r2SCAN meta-GGA predicts that IrCo₇ (space group Fm3̄m, cubic) has an E_form of 0.01 eV/atom.

r2SCAN+U gives Mg2FeWO6 (space group P1) a density ρ of 5.88 g/cm3.

DFT (PBEsol) predicts that fluorite CdF2 (space group Fm-3m) (+1.6% biaxial strain in the (001) plane) (remark: without LO-TO splitting) has a top zone-centre optical mode of 312 cm⁻¹. Experimentally, unstrained CdF2 (Fm-3m) has a highest zone-centre phonon of 315 cm⁻¹ (300 K, Raman scattering).

r2SCAN+D3(BJ) predicts that a 2D form of LiOH (anhydrous lithium hydroxide) (space group P4/nmm, tetragonal) (2 layers thick) has a cleaving energy of 0.45 J/m2.

PET-OMAD-S (machine-learned potential) gives thallium indium sulfide-II a second-order elastic constant C44 of 26.16 GPa, a ν (Hill average) of 0.299, a longitudinal sound speed in the polycrystalline material of 3.541 km/s, an isotropic aggregate VS of 1.894 km/s and a θD^el of 220.2 K.

r2SCAN with the coupling to phonons gives Tl₇Se₈ (space group Fm3̄m, cubic) a linear specific heat coefficient at the r2SCAN level of 22.69 mJ/(mol K²).

r2SCAN+D4 predicts that TaMoSe3Cl (space group P3m1) has an E_form of -0.97 eV/atom.

r2SCAN meta-GGA gives Hf₂CN (space group R3̄m, rhombohedral) a cell volume per atom of 12.1 Å³ per atom.

r2SCAN+U gives TiFe₃KO₇ (space group P312, trigonal) an E_form of -2.15 eV/atom.

r2SCAN meta-GGA predicts that MgCa₂N₂ (space group I4/mmm, tetragonal) has an E_form of -0.80 eV/atom.

optB88-vdW predicts that LiF (lithium fluoride) has a computed E_gap of 9.04 eV. Experimentally, it has an optical gap of 12.61 eV (at an unstated temperature).

r2SCAN meta-GGA predicts that CsTi3Bi5 (space group P6/mmm) has an E_form of -0.39 eV/atom.

r2SCAN meta-GGA predicts that AgBS₃ (space group Cc, monoclinic) has an optical dielectric constant calculated with r2SCAN of 6.35.

PBE+D3(BJ) gives a sheet of GaSe (space group P-6m2) (3 layers) a cleaving energy of 0.31 J/m2.

r2SCAN meta-GGA gives Pt (platinum) (1.5 GPa) a N(E) within ~0.2 eV of EF of 1.746 states/eV per atom, an average Fermi velocity of 4.353 10⁵ m/s, a direction-averaged ωp of 8.899 eV and a ⟨ρλ⟩ (orientational average) of 3.588 10⁻¹⁶ Ω m². Measurements on Pt (fcc, Fm-3m) at ambient pressure find a plasma energy of 5.15 eV (optical).

r2SCAN meta-GGA predicts that KRb₂POS₃ (space group Cm, monoclinic) has a magnetization M of 0.00 μB/atom.

DFT (PBE) predicts that Tm3YO6 (space group R3) has an E_form of -3.58 eV/atom.

r2SCAN+rVV10 predicts that ThCl₂F₂ (space group I4/m, tetragonal) has a shear modulus of elasticity of 15 GPa and a Young's modulus of 39 GPa.

DFT (PBEsol) gives beta-ZnNi (space group Pm3̄m, cubic) (lattice fixed to that of NiAl) a computed E_gap of 0.00 eV.

DFT (PBE) gives HgLi₃ (space group P6₃/mmc, hexagonal) an E_form of -0.28 eV/atom.

DFT (PBEsol) predicts that InSr₂ (space group I4/mmm, tetragonal) has a cell volume per atom of 38.7 Å³ per atom.

r2SCAN+rVV10 gives ZrBr₄ (zirconium(IV) bromide) (space group Cmmm, orthorhombic) a density ρ of 4.34 g/cm3, a ΔE vs. competing phases of 61 meV/atom and a cohesion energy of 3.90 eV/atom. As measured, ZrBr4 (Pa-3) has a density of 3.98 g/cm³ and a cohesive energy of 3.75 eV per atom (heats of formation).

DFT (PBEsol) gives NiAs-type SnIr (space group P6₃/mmc, hexagonal) ((0001)-plane biaxial strain: +1.6%, cell clamped out of plane) a bulk resistivity × MFP, basal plane of 10.02 10⁻¹⁶ Ω m², a ρ × λ parallel to the c axis of 14.11 10⁻¹⁶ Ω m², an energy difference ΔE with respect to the unstrained lattice of 10.64 meV/atom and an average in-plane stress (tensile positive) of 5.281 GPa.

r2SCAN meta-GGA gives Ni₃LaBa₂O₇ (space group Pmmm, orthorhombic) a largest local spin magnetic moment μ_spin of 1.500 μ_B.

PET-OMAD-S+D3(BJ) (machine-learned potential) gives a 2D form of HfSeS (space group P3m1, trigonal) (1L) a cleaving energy of 0.64 J/m2.

a fit to the RPA's screening (on r2SCAN's bands) gives YAlO3 (space group Pnma) a range-separation parameter μ of 1.49 Å⁻¹.

r2SCAN meta-GGA gives NbTaN₂Cl₂ (space group Pmm2, orthorhombic) a density ρ of 5.59 g/cm3, a ΔE vs. competing phases of 58 meV/atom, a cohesion energy of 5.79 eV/atom and a DOS at the Fermi level of 0.23 per eV per atom.

r2SCAN meta-GGA predicts that ZnRe₂Ti₅ (space group P4/mmm, tetragonal) has a density ρ of 9.05 g/cm3, a ΔE vs. competing phases of 57 meV/atom, a cohesion energy of 5.28 eV/atom and a DOS at the Fermi level of 0.83 per eV per atom.

r2SCAN+U predicts that CrOCl₂ (space group Immm, orthorhombic) has a density ρ of 3.08 g/cm3 and a DOS at the Fermi level of 0.149 per eV per atom.

r2SCAN meta-GGA predicts that VCuKN₂ (space group P4̄m2, tetragonal) (ε_biax = -1.5% in the (001) plane) has a computed E_gap of 0.00 eV.

r2SCAN meta-GGA predicts that SnZr₂B₂ (space group P6̄m2, hexagonal) has a density ρ of 7.09 g/cm3, a ΔE vs. competing phases of 20 meV/atom, a cohesion energy of 6.26 eV/atom and a DOS at the Fermi level of 0.21 per eV per atom.

r2SCAN meta-GGA gives FeLa₂LiO₆ (space group R3̄, rhombohedral) (ε_biax = -2.4% in the (0001) plane) a magnetization M of 0.30 μB/atom.